First-principles data

Task: estimate the r2SCAN result for Nb2Te2S (space group No. 11).
Answer: shear modulus 17 GPa and modulus of elasticity 43 GPa

Q: What does r2SCAN give for Ni3Al4Ge3 (space group No. 229)?
A: The shear modulus is 40 GPa and the modulus of elasticity is 107 GPa.

Q: What does r2SCAN+rVV10 give for BaSeS3 (space group No. 11)?
A: The shear modulus is 10.0 GPa, the modulus of elasticity is 26.9 GPa, the Poisson's coefficient ν is 0.34, the D_calc is 3.89 g cm⁻³, the bulk modulus −V(∂P/∂V) is 25.2 GPa and the A_U is 4.8.

Task: estimate the r2SCAN result for strontium aluminosilicate (space group No. 165).
Answer: shear modulus 43.6 GPa, modulus of elasticity 114 GPa, Poisson's coefficient ν 0.30, D_calc 3.04 g cm⁻³, bulk modulus −V(∂P/∂V) 95.0 GPa and A_U 0.28
Measurements on SrAl2Si2O8 (monoclinic feldspar, C2/c) find a bulk modulus of 84 GPa (single crystal, single-crystal XRD in diamond-anvil cell). Measurements on SrAl2Si2O8 (triclinic, P-1) find a density of 3.12 g/cm³.

Task: estimate the r2SCAN+U result for Sr3ZnNiO6 (space group No. 167).
Answer: shear modulus 67.5 GPa, modulus of elasticity 172 GPa, Poisson's coefficient ν 0.28, D_calc 5.68 g cm⁻³, bulk modulus −V(∂P/∂V) 128 GPa and A_U 0.34

Task: estimate the r2SCAN result for Zr3FeRh2 (space group No. 123).
Answer: shear modulus 43.8 GPa, modulus of elasticity 120 GPa, Poisson's coefficient ν 0.37, D_calc 8.57 g cm⁻³, bulk modulus −V(∂P/∂V) 153 GPa and A_U 0.15

Task: estimate the r2SCAN result for TiNb2Zn6 (space group P6/mmm).
Answer: shear modulus 94.2 GPa, modulus of elasticity 230 GPa, Poisson's coefficient ν 0.22, D_calc 7.63 g cm⁻³, bulk modulus −V(∂P/∂V) 137 GPa and A_U 0.02

Task: estimate the r2SCAN result for ScZr4Ru5 (space group No. 123).
Answer: shear modulus 87.2 GPa, modulus of elasticity 226 GPa, Poisson's coefficient ν 0.29, D_calc 8.86 g cm⁻³, bulk modulus −V(∂P/∂V) 182 GPa and A_U 0.47

Q: What does r2SCAN give for CaMg5Rh2 (space group No. 71)?
A: The shear modulus is 22.9 GPa, the modulus of elasticity is 59.6 GPa, the Poisson's coefficient ν is 0.30, the D_calc is 3.60 g cm⁻³, the bulk modulus −V(∂P/∂V) is 49.4 GPa and the A_U is 1.5.

Task: estimate the r2SCAN+rVV10 result for magnesium telluromolybdate (space group No. 18).
Answer: shear modulus 36.9 GPa, modulus of elasticity 93.6 GPa, Poisson's coefficient ν 0.27, D_calc 4.91 g cm⁻³, bulk modulus −V(∂P/∂V) 61.1 GPa and A_U 1.3

Task: estimate the r2SCAN+rVV10 result for Y3Bi2Te (space group No. 71).
Answer: shear modulus 37.7 GPa, modulus of elasticity 94.2 GPa, Poisson's coefficient ν 0.25, D_calc 7.39 g cm⁻³, bulk modulus −V(∂P/∂V) 62.7 GPa and A_U 1.4

Task: estimate the r2SCAN result for RhPtZn6 (space group Pmm2).
Answer: shear modulus 45.9 GPa, modulus of elasticity 124 GPa, Poisson's coefficient ν 0.35, D_calc 10.4 g cm⁻³, bulk modulus −V(∂P/∂V) 141 GPa and A_U 0.63

Q: What does r2SCAN+U give for NaMn3(HPO4)2(PO4) (space group C2/c)?
A: The shear modulus is 41.5 GPa, the modulus of elasticity is 109 GPa, the Poisson's coefficient ν is 0.31, the D_calc is 3.45 g cm⁻³, the bulk modulus −V(∂P/∂V) is 97.2 GPa and the A_U is 0.33.

Q: What does r2SCAN give for Fe5GaGe2 (space group No. 139)?
A: The shear modulus is 59 GPa and the modulus of elasticity is 155 GPa.

Q: What does r2SCAN+rVV10 give for KHo2CuSe4 (space group No. 63)?
A: The shear modulus is 30.3 GPa, the modulus of elasticity is 76.5 GPa, the Poisson's coefficient ν is 0.26, the D_calc is 6.27 g cm⁻³, the bulk modulus −V(∂P/∂V) is 53.0 GPa and the A_U is 0.46.

Task: estimate the r2SCAN result for YPtAl (space group No. 62).
Answer: shear modulus 37 GPa and modulus of elasticity 100 GPa

Q: What does r2SCAN give for Sr3Mg2Cu4 (space group No. 12)?
A: The shear modulus is 14.9 GPa, the modulus of elasticity is 39.5 GPa, the Poisson's coefficient ν is 0.32, the D_calc is 4.21 g cm⁻³, the bulk modulus −V(∂P/∂V) is 36.5 GPa and the A_U is 0.97.

Q: What does r2SCAN+rVV10 give for KInO2 (space group No. 166)?
A: The shear modulus is 57 GPa and the modulus of elasticity is 144 GPa.

Task: estimate the r2SCAN+rVV10 result for C4H10N4O6 (space group No. 14).
Answer: shear modulus 9.4 GPa, modulus of elasticity 24.7 GPa, Poisson's coefficient ν 0.31, D_calc 1.74 g cm⁻³, bulk modulus −V(∂P/∂V) 17.0 GPa and A_U 4.3

Q: What does r2SCAN+U give for Ba2FeInO5 (space group Cmc21)?
A: The shear modulus is 33.8 GPa, the modulus of elasticity is 89.2 GPa, the Poisson's coefficient ν is 0.32, the D_calc is 6.08 g cm⁻³, the bulk modulus −V(∂P/∂V) is 80.1 GPa and the A_U is 1.8.

Task: estimate the r2SCAN result for Zr3InN (space group No. 63).
Answer: shear modulus 79 GPa and modulus of elasticity 198 GPa

Task: estimate the r2SCAN result for Pd7In5 (space group No. 71).
Answer: shear modulus 29 GPa and modulus of elasticity 81 GPa

Q: What does r2SCAN give for Ba2Nb5O9 (space group No. 123)?
A: The shear modulus is 116 GPa and the modulus of elasticity is 290 GPa.

Task: estimate the r2SCAN result for Ba2AuZnSn2 (space group No. 187).
Answer: shear modulus 23.5 GPa, modulus of elasticity 59.6 GPa, Poisson's coefficient ν 0.27, D_calc 6.68 g cm⁻³, bulk modulus −V(∂P/∂V) 41.1 GPa and A_U 0.17